First-principles data

[HSE06] X1-La2O5Si, H_i defect (remark: further charges may be stable): (-/+) CTL above the VBM = 3.98 eV, (-/+) CTL below the CBM = 2.25 eV
[r²SCAN with HSE06 band edges] O3SnSr (#63), Ni_Sn defect (remark: further charges may be stable): ZPL (h⁺ capture at q = -1) = 2.17 eV, Franck-Condon shift d_FC for capture of a hole by a center of charge -1 = 0.89 eV, average phonon energy for hole capture in charge state -1 = 44 meV, Huang–Rhys factor (lower bound) for hole capture in the -1 charge state = 20.3, crossing-point barrier for nonradiative multiphonon hole capture by the center in charge state -1 = 0.46 eV, luminescence band maximum for radiative capture of a hole by the defect with charge -1 = 1.28 eV
[r2SCAN] Co2K2O9Si2 (#2): highest magnetic moment on any atom = 2.71 μB, μ_0M_s = 0.00 T, min(E_non-FM) − E_FM = -40.7 meV per magnetic atom
[PBEsol] Ag5CaIn (#119): lowest zone-center optical phonon frequency (negative if imaginary) = 58.97 cm-1, ρ_ph(300 K) in the ab plane = 13.45 μΩ-cm, phonon-limited electrical resistivity ρ_c at 300 K = 15.34 μΩ-cm, total EPC strength λ = 0.366, electronic mean free path at T = 300 K = 11.18 nm
[r2SCAN] Au5In (#155): bulk resistivity times mean free path along the axis where the product is largest = 10.7 ×10⁻¹⁶ Ω m²
[r2SCAN] Fe2Ge2Yb (#139): bulk modulus B_0 = 93 GPa [observed: bulk modulus 161 GPa (powder, 295 K, synchrotron XRD in a diamond anvil cell to 53 GPa)]
[r2SCAN] Zr2TiCu, (110) film, about 11 Å thick, with Mn for the outermost Cu: work function φ = 3.75 eV
[r2SCAN] KN2Ta (#122), (110) facet, t_film = 8.2 Å: surface energy per unit area = 1.82 J m-2
[r2SCAN] TiMnSb (Pnma): E_f = -0.39 eV/atom
[r²SCAN+rVV10] C16H28N2O5S (#1): minimum hydrogen–nitrogen bond distance d_min = 1.02 Å, minimum carbon–hydrogen bond distance d_min = 1.09 Å, minimum carbon–nitrogen bond distance d_min = 1.15 Å, minimum carbon–oxygen bond distance d_min = 1.41 Å, first-neighbor distance r(C–C) = 1.45 Å, minimum oxygen–sulfur bond distance d_min = 1.49 Å
[r2SCAN] Ag5Ca2Zn12 (#166): V/N = 17.0 A^3/atom
[r2SCAN] Ge2S2SnTe (#156): ρ_calc = 5.055 g/cm³, ⟨d_NN⟩ = 2.682 Å, cell length a = 4.002 Å, unit-cell parameter c = 10.79 Å, average distance from the Ge site to its 6 nearest neighbors = 2.890 Å
[r2SCAN] Ca2GeO4 (Fddd): hole effective mass along a = 1.9 m_e, hole effective mass along the c axis = 2.2 m_e, hole effective mass along the b axis = 3.0 m_e
[r²SCAN+U] rhombohedral Fe2Li3O12P3, T/K = 600: frequency below which phonons contribute 50% of κ_L in 100 nm grains = 69 cm-1, frequency below which phonons contribute 90% of κ_L in 100 nm grains = 218 cm-1
[r2SCAN] MoNi2Ta3 (#42), (011) facet, spin-paired calculation: surface energy per unit area = 3.01 J m-2
[HSE06 with spin–orbit coupling] Hf(SO4)2 (Pnma), holes (remark: The holes are so heavy that they may hop rather than move in bands, which the calculation assumes): Seebeck coefficient S at T = 600 K and doping concentration 1e+18 cm⁻³ = 829 μV/K, Seebeck coefficient S at T = 600 K and doping concentration 1e+19 cm⁻³ = 631 μV/K, Seebeck coefficient S at T = 600 K and doping concentration 1e+20 cm⁻³ = 433 μV/K, Seebeck coefficient S at T = 600 K and doping concentration 1e+21 cm⁻³ = 237 μV/K
[r2SCAN] Ga4Ge4Sr3 (#12): elastic tensor component C44 = 23.5 GPa, elastic tensor component C55 = 31.7 GPa, elastic tensor component C66 = 43.6 GPa, elastic tensor component C15 = 5.8 GPa, elastic tensor component C25 = -6.3 GPa, elastic tensor component C35 = 3.2 GPa
[r²SCAN+D4] I4Nb2S3 (#5): magnetic moment = 0.00 μ_B/atom
[r2SCAN] Sm2Rh3Ge (R-3m) (remark: metallic, and in good metals electrons carry most of the heat): K/μ = 2.89, longitudinal wave velocity = 4.48 km/s, S-wave velocity V_S = 2.18 km/s, average sound velocity = 2.45 km/s, Debye characteristic temperature = 278 K, minimum phonon thermal conductivity = 0.71 W/m·K
[r2SCAN] CaAuSi2 (P21/m): first-neighbor distance r(Si–Si) = 2.33 Å, minimum gold–silicon bond distance d_min = 2.43 Å, minimum calcium–silicon bond distance d_min = 3.09 Å
[r²SCAN shifted to the HSE06 gap] BiO4Y (#13): calculated blueshift of the absorption onset from the bandgap = 0.11 eV, direct-transition absorption onset at α = 10 × 10⁴ cm⁻¹ = 2.96 eV, linear absorption coefficient (direct transitions, 589 nm) = 0.00 per μm, photovoltaic efficiency limit of a 0.5 μm film from direct optical transitions = 15.6 %
[r2SCAN] Cu3O12Ru4 (#204), (321) facet: surface energy per unit area = 1.53 J m-2
[r²SCAN with spin–orbit coupling] LaAuO3 (Pbcm), electrons: maximum power factor divided by relaxation time at 300 K = 9.7 ×10¹⁰ W/(m K² s), maximum power factor divided by relaxation time at 600 K = 18 ×10¹⁰ W/(m K² s), maximum power factor divided by relaxation time at 900 K = 26 ×10¹⁰ W/(m K² s)
[r²SCAN+rVV10] amorphous In90Sn10 oxide (remark: a learned potential made the glass): Cahill minimum lattice thermal conductivity at 300 K = 0.89 W/m·K, Cahill–Pohl κ_min(T → ∞) = 0.99 W/m·K, longitudinal sound velocity v_l = 4.97 km/s, transverse elastic wave velocity = 2.48 km/s
[r2SCAN] BaMgMo3O8 (#186): V/N = 14.8 A^3/atom
[r²SCAN with HSE06's opening] amorphous SiO2/largely crystalline HfO2 stack with an Ce–Gd oxide layer, 50% Ce and 50% Gd (remark: a learned potential made the glass; 4f levels left out): calculated electronic band gap of the slab model = 2.765 eV
[r²SCAN+rVV10] CeSb3V (#57): vanadium electric field gradient (V_zz) = -1.23 ×10²¹ V/m², EFG asymmetry parameter η at the V site = 0.69, unsigned quadrupole coupling constant (QCC) of V = 1.55 MHz, position of the highest-frequency peak in the vanadium NQR spectrum = 0.315 MHz
[r²SCAN+rVV10] N2Po3Sr6 (#139): effective mass of electrons in the (001) plane = 0.44 m_e, electron effective mass m_e* along the c direction = 0.16 m_e
[r2SCAN] As2Ca2Zn (#36): square root of the per-axis mean-square displacement (MSD) of Ca at 298 K = 0.106 Å, square root of the per-axis mean-square displacement (MSD) of Zn at 298 K = 0.106 Å, square root of the per-axis mean-square displacement (MSD) of As at 298 K = 0.093 Å
[r2SCAN] Ge3Se4 (#12): partial DOS of Ge 4s states at E_F per eV and Ge atom = 0.20, partial DOS of Ge 4p states at E_F per eV and Ge atom = 0.075, partial DOS of Se 4p states at E_F per eV and Se atom = 0.34
[rVV10] GeI6Mn2 (#162), two-dimensional structure, 1L (remark: not the ground state): energy of cleavage = 0.28 J m-2
[r2SCAN] In4Ni3 (#12): real part of the dielectric function at 633 nm = -4.7, imaginary part of the relative permittivity at 633 nm = 15